DFT results

Crystal; Space group; Case; experiment; Theory; Remark; Result
tetragonal KAlSiO₄; I-4; -1% biaxial strain in the (001) plane; -; HSE; -; "calculated minimum vertical band gap 6.464 eV; median photon energy hν for optical transitions 15.34 eV; strain-induced change in total energy 1.183 meV per atom; mean biaxial stress (tension positive) -1.028 GPa"
As2Se3; P-3m1; -; As2Se3 (phase not stated): smallest direct gap 2.2 eV (single crystal, optical absorption and photoconduction); optB88-vdW; -; calculated minimum vertical band gap 0.437 eV
tetragonal SbSO; I4/mmm; -; -; HSE; doubtful; calculated minimum vertical band gap 1.349 eV
MgZn5S3Se3; P3m1; -; -; r²SCANh; -; calculated minimum vertical band gap 2.688 eV
monoclinic C₁₀H₈N₂Se₂; P2₁/c; on the lattice of C10H8N2S2; -; HSE06+D3(BJ); -; calculated minimum vertical band gap 3.497 eV
tetragonal Ba₂OTe; P4/nmm; -; band gap 2.93 eV (single crystal, optical absorption edge); r²SCAN; -; calculated minimum vertical band gap 2.188 eV
rhombohedral Pb₄SnSe₅; R-3m; -; -; r²SCAN+rVV10; -; calculated minimum vertical band gap 0.368 eV
Ga3AlP2Sb2; Cmm2; +4.5% uniaxial strain along [001]; -; B3LYP; -; "calculated minimum vertical band gap 0.933 eV; strain-induced change in total energy 13.06 meV per atom; uniaxial tensile stress (negative in compression) 3.732 GPa"
orthorhombic Rb₂PdS₂; Immm; -; -; GGA-PBEsol; -; calculated minimum vertical band gap 1.585 eV
monoclinic HfPd₂Se₆; C2/m; -; -; HSE; -; calculated minimum vertical band gap 1.029 eV
tetragonal HfAsP(100) surface; P4/nmm; 3.6 Å film; -; HSE; -; calculated minimum vertical band gap 0.950 eV
BaAu2SnTe4; I222; -; -; LC-ωPBE; -; calculated minimum vertical band gap 5.194 eV